According to MACE-MPA-0+D3(BJ) (machine-learned potential), a two-dimensional crystal of monoclinic InSe (C2/m, #12) (2L) has a cleavage energy of 0.5 J/m2.
At the DFT (PBE) level, zinc-blende CdTe (F-43m) shows a cell volume per atom of 36 Å^3/atom. Experimentally, it has a volume of 34.01 Å³/atom (diffraction).
At the r2SCAN meta-GGA level, K2TaSbO6 (Fm-3m, #225) shows a static relative permittivity of 19.
At the DFT (PBE) level, HfZrSiO6 (C2/c, #15) shows a density of 5.99 g/cm³, a formation energy ΔE_cp relative to the most competing phases of 35 meV per atom and an atomisation energy per atom of 7.19 eV atom⁻¹.
At the r²SCAN+rVV10 level, LiSrSb (P-6m2) (no spin) shows a density of 4.21 g/cm³ and an atomisation energy per atom of 3.15 eV atom⁻¹.
According to r²SCAN+rVV10, WSe3Br6 (P-1, #2) has a cell volume per atom of 30 Å^3/atom.
At the mBJ level, Zr_{Ta} in tantalum oxide (Ta2O5) (Cmmm, #65) (1/8 substitution) shows a computed max. energy gap near E_F of 3.605 eV and a computed HOMO-LUMO energy gap ΔE_HL of 0.000 eV. Experimentally, undoped Ta2O5 (phase not stated) has a band gap of 3.9 eV.
At the isotropic Eliashberg theory in PBEsol level, intermetallic LaAg5 (F-43m, #216) shows an isotropic Migdal–Eliashberg critical temperature of 0.0 K.
At the r²SCAN+rVV10 level, lithium cerium bromide (Li2CeBr6) (P-31m, #162) shows a cell volume per atom of 28 Å^3/atom.
According to r²SCAN+D4, N2S3O2 (P2_1, #4) has a magnetization M of 0.0 μ_B/atom.
According to PET-OMat-S+D3(BJ) (machine-learned potential), ScInN2 (P3m1) (remark: without LO-TO splitting) has an ω_max(Γ) of 569 cm^-1.
At the r²SCAN+rVV10 level, the (001) surface plane of barium niobium oxide (Ba2NbO4) (I4/mmm, #139) shows a surface energy of 0.6 J/m2.
According to r2SCAN meta-GGA, lutetium iridium germanide (Lu3Ir4Ge4) (Immm, #71) has a density of 13.77 g/cm³, a formation energy ΔE_cp relative to the most competing phases of 113 meV per atom, an atomisation energy per atom of 6.02 eV atom⁻¹ and a density of states at the Fermi energy of 0.42 per eV per atom.
At the GW (G0W0@PBE) level, ordered Ga1.5Al0.5O3 (R3, #146) (ε_biax = +2% in the (0001) plane) shows a computed minimum direct band gap of 4.497 eV. In the lab, Ga1.5Al0.5O3 (alloy, monoclinic beta, C2/m) shows a band gap of 5.15 eV (film, XPS energy loss onset).
At the HSE06 hybrid DFT level, Pr4Sc5Rh7O24 (P-1) (remark: 4f levels left out) shows a computed minimum direct energy gap of 2.49 eV.
At the DFT (PBEsol) level, δ-TiN (-3.6% [110] uniaxial strain) shows a cell volume per atom of 9 Å^3/atom. In experiments on unstrained TiN (Fm-3m), the volume is 9.49 Å³/atom (diffraction).